First-principles data

HSE06+BSE run on molybdite (MoO3), +1.6% biaxial strain parallel to (100) finished: binding energy of the lowest zero-momentum exciton = 1.321 eV, energy of the lowest optically active exciton = 3.681 eV, refractive index at 589 nm including excitonic effects = 2.458; vs experiment: unstrained MoO3 (Pnma): refractive index 2.3
HSE06+BSE run on ScAlO3 (P2_1/m, monoclinic) finished: binding energy of the lowest zero-momentum exciton = 1.527 eV, energy of the lowest optically active exciton = 5.538 eV, refractive index at 589 nm including excitonic effects = 1.873
HSE06+BSE run on Cs3HF2 (P-3m1, trigonal) finished: binding energy of the lowest zero-momentum exciton = 1.253 eV, energy of the lowest optically active exciton = 3.374 eV, refractive index at 589 nm including excitonic effects = 1.770
G0W0+BSE run on urea (CH4N2O) (P-42_1m, tetragonal), external pressure of 2 GPa finished: binding energy of the lowest zero-momentum exciton = 2.302 eV, energy of the lowest optically active exciton = 7.197 eV, refractive index at 589 nm including excitonic effects = 1.641; vs experiment: CH4N2O (P-421m) at ambient pressure: refractive index 1.484 (at 589 nm, in the basal plane, mineralogical optical data)
HSE06+BSE run on Ca2TeF2 (I4/mmm, tetragonal), in the unit cell of Sr2TeF2 finished: binding energy of the lowest zero-momentum exciton = 0.499 eV, energy of the lowest optically active exciton = 2.459 eV
HSE06+BSE run on r-BN, external pressure of 1 GPa finished: binding energy of the lowest zero-momentum exciton = 0.802 eV, energy of the lowest optically active exciton = 5.222 eV, refractive index at 589 nm including excitonic effects = 2.211; vs experiment: BN (hBN, P63/mmc) at ambient pressure: exciton binding energy 149 meV, or 0.149 eV (single crystal, optical absorption and cathodoluminescence); BN (phase not stated) at ambient pressure: refractive index 2.117 (at 589 nm, cation coordination 4, mean if anisotropic)
HSE06+BSE run on face-centered cubic Ar, external pressure of 6 GPa finished: binding energy of the lowest zero-momentum exciton = 1.407 eV, energy of the lowest optically active exciton = 9.673 eV, refractive index at 589 nm including excitonic effects = 1.588; vs experiment: Ar (solid, Fm-3m) at ambient pressure: exciton binding energy 2.1 eV (single crystal, n=1 Frenkel exciton), refractive index 1.291 (at 589 nm, 20 K)
G0W0+BSE run on KHS (P21/m) finished: binding energy of the lowest zero-momentum exciton = 0.727 eV, energy of the lowest optically active exciton = 5.206 eV, refractive index at 589 nm including excitonic effects = 1.762